Calculated properties

crystal; symmetry; system; measured; theory; remark; result
orthorhombic Re13Fe3; #38; -; -; GGA-PBEsol; -; spin polarisation near the Fermi level -7.13 %
triclinic Sr3Ca3Ru4O14; #1; -; -; r²SCAN; -; "elastic stiffness constant C24 -4.1 GPa; elastic stiffness constant C25 -1.8 GPa; elastic stiffness constant C26 2.5 GPa; elastic stiffness constant C34 0.8 GPa; elastic stiffness constant C35 -4.7 GPa; elastic stiffness constant C36 4.3 GPa"
TlLaSiSe4; P21/m; -; -; r2SCAN+rVV10; -; "mean Tl Bader volume 30.8 Å³; mean La Bader volume 22.1 Å³; mean Si Bader volume 7.8 Å³; mean Se Bader volume 34.2 Å³"
tetragonal ordered InAs0.5P0.5; #129; m/n superlattice, m = 2, n = 2; -; GGA-PBEsol; -; density of states within about 0.4 eV of the Fermi energy 0.497 states/eV per atom
orthorhombic SiN; #58; (110) surface; -; r²SCAN; -; surface energy 1.57 J m-2
rhombohedral CB4Cl6O; #160; at a pressure of 2 GPa; -; SCAN; -; theoretical band gap 4.43 eV
cubic Fe3Ir13; #229; double counting: fixed, bands: r2scan, kelvin: 600; -; r2SCAN+DMFT at 600 K with a fixed double counting; -; relative DMFT spectral weight of the magnetic ions at the poorer gap edge (taken as 0 for no gap or a gap set by a wide band) 0.00 %
monoclinic MoSSe; #8; ε_biax = +2.25% in the (100) plane; MoSSe (P3m1): highest zone-centre phonon = 442 cm⁻¹ (film, 1 layer, 10 K, Raman); GFN1-xTB (tight binding); "doubtful: it relaxed to a cell whose proportions differ from the given one's by over 8%; without LO-TO splitting"; highest-frequency Γ mode without LO–TO splitting 358 1/cm
Sn4Se3Te; R-3m; -; -; r²SCAN; -; lowest q = 0 optical phonon frequency ν_opt (minus sign if imaginary) -53.66 1/cm
orthorhombic RhPt3B4; #21; -; -; GGA-PBEsol; doubtful: it relaxed to a cell whose proportions differ from the given one's by over 8%; E_f -0.11 eV atom⁻¹
orthorhombic Ca4Bi6O13; #38; -; -; r²SCAN; -; "spontaneous polarisation 71.6 μC cm⁻²; upper bound on the polarization switching barrier 138 meV per atom; upper bound on the polar well depth 138 meV per atom; upper limit of the intrinsic coercive field 30.1 MV/cm; total-energy difference E(nonpolar reference) − E(polar) 138 meV per atom"
VO2(R); -; -; -; r²SCAN; -; "magnetic moment at the V site 0.89 Bohr magnetons; magnetic moment at the O site -0.08 Bohr magnetons"